{"compound": "Rb2CaMgAs2", "space_group": "P-4m2", "method": "PBEsol", "m_e* [m_e]": 0.16}
{"compound": "Zr2ZnAs", "space_group": "P21/m", "method": "r2SCAN", "V_zz(Zn) [×10²¹ V/m²]": -4.77, "EFG asymmetry (Zn)": 0.57, "abs(C_Q) for Zn [MHz]": 14.1, "highest zero-field quadrupole resonance frequency of the Zn nuclei [MHz]": 4.00, "V_zz(As) [×10²¹ V/m²]": 4.17, "EFG asymmetry (As)": 0.85}
{"compound": "Sr2Al2O5", "space_group": "Cc", "method": "r2SCAN", "volume [Å3/atom]": 13.6}
{"compound": "Be2MgTe3", "space_group": "Cc", "method": "r²SCAN+rVV10", "elastic constant C46 [GPa]": -7.8}
{"compound": "potassium dioxodithiomolybdate (K2MoO2S2)", "space_group": "C2/c", "system": "mobile holes (h⁺)", "method": "HSE06 + spin-orbit coupling", "maximum power factor per unit relaxation time (PF/τ) at room temperature [×10¹⁰ W/(m K² s)]": 12, "maximum power factor per unit relaxation time (PF/τ) at 600 K [×10¹⁰ W/(m K² s)]": 22, "maximum power factor per unit relaxation time (PF/τ) at 900 K [×10¹⁰ W/(m K² s)]": 26}
{"compound": "C6H8O3", "space_group": "P21/c", "method": "r²SCAN+rVV10", "energy above the ground-state hull [meV atom⁻¹]": 150, "E_coh [eV per atom]": 4.78, "theoretical density [g/cm³]": 1.54}
{"compound": "SbSiTe3", "space_group": "Cm", "system": "Cm site ordering, fraction of unlike pairs = 63%", "method": "r²SCAN+rVV10", "near-Fermi-level density of states (DOS, window half-width ≈ 0.4 eV) [states/eV per atom]": 0.346, "E_rel (reference: Cm ordering, 33% unlike pairs) [meV atom⁻¹]": -8.538}
{"compound": "O4TcTi", "space_group": "P21/c", "method": "HSE06", "average altermagnetic spin splitting (HSE06) [eV]": 0.054}
{"compound": "AsAu2PSr2", "space_group": "P-6m2", "method": "r2SCAN", "formation enthalpy [eV per atom]": -1.06}
{"compound": "CuGaIrPd", "space_group": "F-43m", "system": "under 2.5 GPa pressure", "method": "HSE06", "volume [Å3/atom]": 13.3}
{"compound": "AuGa4In", "space_group": "C2/m", "method": "r2SCAN", "Ga–Ga nearest-neighbor distance [angstrom]": 2.60, "d_NN(Au–Ga) [angstrom]": 2.69, "d_NN(Au–In) [angstrom]": 2.87}
{"compound": "Ca3Ir(CN)3", "space_group": "P63/m", "system": "holes", "method": "r²SCAN + spin-orbit coupling", "remark": "The undoped crystal's own electrons and holes change the coefficient by 10 μV/K or more up to 10¹⁸ per cm³ at 600 K and up to 10¹⁹ at 900 K, and the second set's often at heavier doping and lower temperature too. Those values, of which some even have their sign reversed, hang on the gap, and on giving electrons and holes the same relaxation time. r2SCAN usually makes a gap too narrow. HSE06 gives these bands a gap of 1.43 eV", "Seebeck coefficient S at room temperature and doping concentration 1e+18 cm⁻³ [uV/K]": 771, "Seebeck coefficient S at room temperature and doping concentration 1e+19 cm⁻³ [uV/K]": 572, "Seebeck coefficient S at room temperature and doping concentration 1e+20 cm⁻³ [uV/K]": 374, "Seebeck coefficient S at room temperature and doping concentration 1e+21 cm⁻³ [uV/K]": 177}
{"compound": "Pt2InGa3", "space_group": "Pmc21", "method": "r2SCAN", "spectral width of the hyperbolic regime [eV]": 0.00, "average interband ε₂ between 800 and 2500 nm": 44}
{"compound": "amorphous Si2N2O", "system": "N vacancy, mean over sites", "method": "r2SCAN", "remark": "the same calculation in HSE06 failed its lab check in oxides; a learned potential made the glass", "(0/+) thermodynamic transition level above the valence band edge [eV]": 1.96, "(−/0) thermodynamic transition level above the valence band edge [eV]": 2.46, "(−/+) thermodynamic transition level above the valence band edge [eV]": 2.21}
{"compound": "Cd2Se3TeZn2(11-1) slab", "space_group": "C2", "system": "terminated by Te over CdZn, from the bulk band edges", "method": "HSE06", "surface electron affinity [eV]": 4.31}
{"compound": "BiCl6CoRb", "space_group": "C2", "method": "r²SCAN+U+rVV10", "volume [Å3/atom]": 30.7}
{"compound": "YFe3CoB", "space_group": "P6/mmm", "method": "r2SCAN", "V_zz(B) [×10²¹ V/m²]": -0.29, "EFG asymmetry (B)": 0.00, "abs(C_Q) for B [MHz]": 0.282, "highest zero-field quadrupole resonance frequency of the B nuclei [MHz]": 0.141}
{"compound": "AsGePZn", "space_group": "R3m", "method": "r2SCAN", "formation enthalpy [eV per atom]": -0.21}
{"compound": "Cl6KMnTi", "space_group": "C2/c", "method": "HSE06", "maximum absolute local magnetic moment on Mn (atomic-sphere integration) [μB]": 4.49, "maximum absolute local magnetic moment on Ti (atomic-sphere integration) [μB]": 0.84}
{"compound": "AcAlGaH", "space_group": "P3m1", "method": "r2SCAN", "electron mass m* in the basal (ab) plane [m_e]": 0.66, "electron m* (∥ c) [m_e]": 0.17}
{"compound": "iron diindium tetraselenide (FeIn2Se4)", "space_group": "I-4", "method": "r²SCAN+rVV10", "energy above the ground-state hull [meV atom⁻¹]": 23, "E_coh [eV per atom]": 3.57, "theoretical density [g/cm³]": 5.29}
{"compound": "zincospiroffite (O8Te3Zn2)", "method": "PBEsol", "cell length a [angstrom]": 12.590, "cell parameter along the b axis [angstrom]": 5.206, "unit cell dimension c [angstrom]": 11.708, "angle between the a and c axes [deg]": 99.60, "lab value": "a = 12.681, b = 5.2, c = 11.786 Å (single crystal, single-crystal X-ray diffraction, on the paper's own axes)"}
{"compound": "GaIrMg3", "space_group": "Pmmn", "method": "r2SCAN", "worst-axis ρ_0λ [×10⁻¹⁶ Ω m²]": 18.2}
{"compound": "Cl6PuRbY", "space_group": "P-31c", "method": "r²SCAN+rVV10", "m(Y) [μB]": 0.05, "m(Pu) [μB]": 5.38}